In experiments on CdCu3O12Ti4 (Im-3), the volume is 10.09 Å³/atom (diffraction). With HSE06, we obtain for CdCu3O12Ti4 (Im-3, No. 204) a mean atomic volume of 10 Å³/atom. Calculations on the neutral oxygen vacancy (VO) in MoO33Ta12 (C2, No. 5) (Wyck. 2b, frac. coords. 0 -0.0 0.5, O-rich environment) with r2SCAN yield a formation energy before geometry optimization of 6.99 eV. In experiments on AlAs (F-43m), the volume is 22.67 Å³/atom (diffraction). With r2SCAN+rVV10, we obtain for AlAs (P4/nmm) a mean atomic volume of 23 Å³/atom. Calculations on AgCo2Ni (P4mm, No. 99) with PBEsol yield a mean atomic volume of 12 Å³/atom. With PBEsol+DMFT, we obtain for Hf3VC3N (Cm) (on the lattice of Ti3VC3N) a largest long-lived d-shell local moment in the paramagnetic state of 0.035 Bohr magnetons, a maximum instantaneous local moment of a d shell of 1.714 Bohr magnetons and a m*/m_band of 1.072. Calculations on C2CaO4 (Pmna, No. 53) with r2SCAN shifted to the HSE06 gap yield a threshold energy for direct absorption of 1 per micrometer of 5.48 eV, a calculated E_onset − E_g of 0.55 eV, a threshold energy for direct absorption of 10 per micrometer of 6.30 eV, an α at 589 nm (direct transitions only) of 0.00 per μm and a photovoltaic efficiency limit of a 0.5 μm film from direct optical transitions of 0.0 %. With r2SCAN, we obtain for CoFe2Pt2 (C2/m, No. 12) a mean net atomic charge of Fe from Bader analysis of 0.69 e, a mean net atomic charge of Co from Bader analysis of 0.30 e and a mean net atomic charge of Pt from Bader analysis of -0.84 e. Calculations on C20H30Cl2MnN8O4 (P-1) with r2SCAN+rVV10 yield a maximum spin moment within an atomic sphere of 4.18 Bohr magnetons.